## KNdGeS4 in P21
r²SCAN+rVV10 and r²SCAN results
C44: 9.8 GPa
C55: 15.6 GPa
C66: 16.0 GPa
C15: -9.9 GPa
C25: 0.5 GPa
C35: 0.4 GPa

## C12H28Cd3N30O2 in C2
r²SCAN+rVV10 results
electric field gradient V_zz at O: -13.0 ×10²¹ V/m²
EFG asymmetry (O): 0.66
O quadrupolar coupling constant C_Q (absolute value): 8.06 MHz
highest zero-field quadrupole resonance frequency of the O nuclei: 2.26 MHz

## Y3Mg3RhPt2 in P-62m
r²SCAN results
450 nm reflectance: 46 %
550 nm reflectance: 50 %
633 nm reflectance: 58 %
650 nm reflectance: 61 %

## HfMo2Be9 in R-3m
r²SCAN results
real part of the dielectric function at 633 nm: 1.4
imaginary relative permittivity (2nk) at 633 nm: 31

## Mg4RhCd in P4/mmm
r²SCAN results
D(E) averaged from about 0.2 eV below to about 0.2 eV above E_F: 0.294 states/eV per atom

## calcium metavanadate in C2/m
r²SCAN results
shear elastic modulus: 29.4 GPa
Young's modulus (Y): 68.5 GPa
Poisson's ratio ν: 0.16
calculated density: 3.10 g/cm³
hydrostatic bulk modulus: 19.7 GPa
A_U: 6.1
experiment: bulk modulus = 49.1 GPa (powder, high-pressure synchrotron X-ray diffraction)

## La2Rh4Sb3Te in P-4m2
r²SCAN results
Te 5p orbital occupancy per atom: 3.9
tellurium 5p band centre (filled states only, Fermi level at zero): -4.96 eV

## HfTiNbPd in P4mm
r²SCAN results
C11: 193 GPa
C12: 145 GPa
C13: 114 GPa
C33: 211 GPa
C44: 62.9 GPa
C66: 67.7 GPa

## TiFe6Al in P4/mmm
r²SCAN results
DOS at the Fermi level: 0.43 per eV per atom

## cubic indium mononitride, -2.4% (001) biaxial strain
r²SCANh results
calculated bandgap energy: 0.41 eV
experiment: unstrained InN (zincblende, F-43m): band gap = 0.61 eV (direct)

## rutile-type nickel difluoride, temp. 300 K
r²SCAN+U results
median heat-carrier MFP: 24 nm
median speed of heat-carrying phonons: 3.0 km/s
τ_median of heat-conducting phonons: 7.1 ps

## W3MoSe2S6 in P3m1
r²SCAN+rVV10 and r²SCAN results
dimensionless Fröhlich hole–phonon coupling constant: 0.010
h⁺ polaron binding energy: 0.35 meV
hole effective mass including the polaron correction: 0.75 m_0

## ThCu2Si2 in I4/mmm
r²SCAN results
DOS(E_F) (with SOC): 0.26 per eV per atom

## Zr4AuGaN2 in P-6m2
r²SCAN results
mean atoms-in-molecules (AIM) charge on Zr: 1.64 e
mean atoms-in-molecules (AIM) charge on Au: -1.49 e
mean atoms-in-molecules (AIM) charge on Ga: -1.14 e
mean atoms-in-molecules (AIM) charge on N: -1.97 e

## amorphous Te-Sb-Ge (15 at.% Sb and 11 at.% Ge, balance Te)
r²SCAN with HSE06's shift results
remark: a learned potential made the glass
n(1550 nm): 4.775

## FeCoP in P-62m
r²SCAN results
450 nm reflectance: 50 %
550 nm reflectance: 52 %
633 nm reflectance: 58 %
650 nm reflectance: 59 %

## Cu3HgMnSbO6 in C2, start: HSE06
spin-polarised G0W0@HSE06 results
separation between the conduction band edge and the lowest unoccupied d level in G₀W₀ starting from HSE06: 4.26 eV

## barium sulphate in Pnma
r²SCAN results
band gap pressure coefficient: 103 meV/GPa
calculated ∂E_g/∂(ln V): -5.98 eV
calculated slope of the minimum direct gap vs. ln(V/V_0): -5.67 eV
hydrostatic bulk modulus: 58.4 GPa
experiment: bulk modulus = 58.6 GPa (barite-type orthorhombic, powder, 300 K, high-pressure x-ray diffraction)

## Pb2O3 in Pnma, (001) surface, 5.9 Å film
r²SCAN results
surface EA: 3.88 eV

## NaMnSi2O6 in C2/c, at 300 K
r²SCAN+U results
lattice thermal conductivity along the a axis: 7.0 W/(m·K)
lattice thermal conductivity along the b axis: 7.3 W/(m·K)
κ_lat (c axis): 10 W/(m·K)

## Ag2MgGaS4 in I-4
r²SCAN results
C16: 1.0 GPa

## Mn5Ni8Sn3 in R-3m
r²SCAN results
magnitude of the Mn spin magnetic moment with spin-orbit coupling: 3.79 Bohr magnetons
total spin magnetization with SOC: 22.92 μB per formula unit

## Gd3RuO7 in Cmc21, temp. 300 K
r²SCAN results
median group velocity of heat-carrying phonons along the direction of highest thermal conductivity: 2.6 km/s
median lifetime of heat-carrying phonons along the direction of highest thermal conductivity: 4.2 ps

## strontium zirconate–SrZrxSn1−xO3 (x = 0.75) heterointerface, strained to KTaO3 (001)
a dielectric-dependent hybrid with spin–orbit coupling results
remark: this method failed a lab check: barrier for electrons
ΔE_c (SrZr0.75Sn0.25O3 relative to SrZrO3): 0.455 eV